Within r2SCAN, YAg6Al2 (space group P4/mmm) is found to have an avg. Bader vol. (Y) of 17.4 Å3, an avg. Bader vol. (Ag) of 20.1 Å3 and an avg. Bader vol. (Al) of 14.0 Å3.
Within r2SCAN+rVV10 with HSE06 band edges, a vacant K site in antifluorite potassium hexachloroplatinate (chemical potentials set by the host's decomposition products) (remark: further charges may be stable) is found to have a ΔHf (EF = E_VBM + Eg/2) of 1.91 eV.
The (010) facet of orthorhombic aluminum bismuth antimonide (Al4BiSb3) (space group Pmn21) was studied in RPBE, where its DFT-RPBE adsorption energy E_ads of N equals 0.89 eV.
Within r2SCAN+rVV10, Li2Tl2PaSe4 (space group C2/m) is found to have a total magnetic moment per atom of 0.00 μ_B/atom.
Ni2Pt4Cu3 (space group C2/m) was studied in r2SCAN, where its ρ × λ (worst axis) equals 15.4 ×10⁻¹⁶ Ω m² and its transport spin polarization equals 56 %.
orthorhombic InAl3As3P (space group Amm2) was studied in PBEsol, where its median of the energy distribution of optical transitions equals 4.122 eV.
Within r2SCAN+rVV10, monoclinic Rb2H2Se (space group C2/c) is found to have a VB1–VB2 splitting of 0.00 eV.
Within r2SCAN+rVV10, triclinic C16H10CdN6S2 (space group P-1) is found to have an electron m* at 16° relative to the a axis of 4.0 m₀ and an effective electron mass along a direction 14° from [010] of 14 m₀.
tetragonal Sr4AsSe2Cl (space group I4/mmm) was studied in r2SCAN+rVV10, where its formation energy from the elements equals -2.20 eV/atom.
Within PBEsol, L12 TiCo3 (space group Pm-3m) (+2.4% uniaxial strain along [111]) is found to have a cell length a of 3.569 Å, a ρ of 8.209 g/cm3, a mean nearest-neighbour distance of 2.499 Å, a shortest bond length from Ti to its first coordination sphere of 2.499 Å and a longest Ti bond length in the first coordination shell of 2.548 Å. As measured, unstrained TiCo3 (cubic, Pm-3m) has a = 3.614 Å.
Within r2SCAN+rVV10, In2O3-SnO2-ZrO2 glass (29.3 mol% SnO2 and 8.1 mol% ZrO2, balance In2O3) (remark: a learned potential made the glass) is found to have a Cahill minimum lattice thermal conductivity at room temperature of 0.90 W m⁻¹ K⁻¹, a Cahill-Pohl minimum thermal conductivity at high temperature of 1.0 W m⁻¹ K⁻¹, a longitudinal sound velocity vl of 5.10 km/s and a vT of 2.52 km/s.
Within r2SCAN + spin-orbit coupling, CrRhIr (space group I4mm) is found to have a Cr orbital moment for magnetization along [1 −1 0] of 0.054 Bohr magnetons, a Rh orbital moment for magnetization along [1 −1 0] of 0.013 Bohr magnetons, a Cr orbital moment for magnetization along [110] of 0.050 Bohr magnetons and a Rh orbital moment for magnetization along [110] of 0.004 Bohr magnetons.
Within r2SCAN, rhombohedral zinc nitrate (Zn(NO3)2) (space group R-3) is found to have an energy above hull (E_hull) of 0.0 meV per atom, a cohesion energy of 3.71 eV/atom and a ρ of 3.10 g/cm3.
Within r2SCAN+rVV10, rhombohedral bismuth tin telluride (BiSnTe3) (space group R3m) is found to have a formation energy from the elements of -0.23 eV/atom.
rhombohedral ordered Hg0.8Zn0.2Te (space group R-3m) was studied in HSE06, where its theoretical band gap equals 0.00 eV.
F on O's site in CaHAsO4·H2O (space group Pbcn) (site 8d at 0.11 0.01 0.66, in the growth that favours it most) was studied in r2SCAN+rVV10 with HSE06 band edges, where its ΔHf (EF = E_VBM + Eg/2) equals 1.01 eV.
Within a model fitted to full electron-phonon transport (PBEsol, on bands fitted to HSE06's), trigonal strontium bismuth oxide (SrBi2O6) (space group P-31m) is found to have an n-type PF_max (averaged over directions, model fitted to full electron-phonon matrix elements) of 2.4 μW/(cm K²).
Within PET-MAD-S 1.6 (machine-learned potential), tetragonal copper indium diselenide (CuInSe2) (space group I-42m) is found to have a stiffness matrix element C44 of 5.23 GPa and a Poisson's ratio from the Hill-averaged bulk and shear moduli of 0.316. When CuInSe2 (I-42d) is measured, the Poisson's ratio is 0.35 (polycrystal, 295 K, from pulse-echo speeds of sound).
Within r2SCAN+U+rVV10, monoclinic sodium iron chloride (NaFe2Cl8) (space group C2/m) is found to have a Fe–Cl nearest-neighbor distance of 2.18 Å and a Na–Cl nearest-neighbor distance of 2.76 Å.
tetragonal BaIn2Ga2 intermetallic (space group I4/mmm) (under 2 GPa pressure) was studied in PET-OMat-S (machine-learned potential), where its lowest zone-center optical phonon frequency (negative if imaginary) equals 53.89 1/cm.
Within r2SCAN, tetragonal Sc2RhPd intermetallic (space group P4/mmm) is found to have an avg. Bader vol. (Sc) of 10.5 Å3, an avg. Bader vol. (Rh) of 23.9 Å3 and an avg. Bader vol. (Pd) of 23.9 Å3.
Within PET-OMAD-S (machine-learned potential), cubic cesium palladium hydride (Cs2PdH6) (space group Fm-3m) (remark: without LO-TO splitting) is found to have an ω_max(Γ) of 1956 1/cm.
Sc on Hf's site next to Sc on Hf's site in HfO2 (space group Pca21) was studied in PBE0 (remark: the host may rearrange around Sc_Hf–Sc_Hf(+1); the host may rearrange around Sc_Hf(+1)), where its association energy for (Sc_{Hf}-Sc_{Hf})^{+1} from Sc_{Hf}^{0} + Sc_{Hf}^{+1} (positive if bound) equals 1.06 eV.
Within HSE06, tetragonal Nb2Al intermetallic (space group I4/mmm) is found to have a lowest zone-center optical phonon frequency (negative if imaginary) of 154.2 1/cm.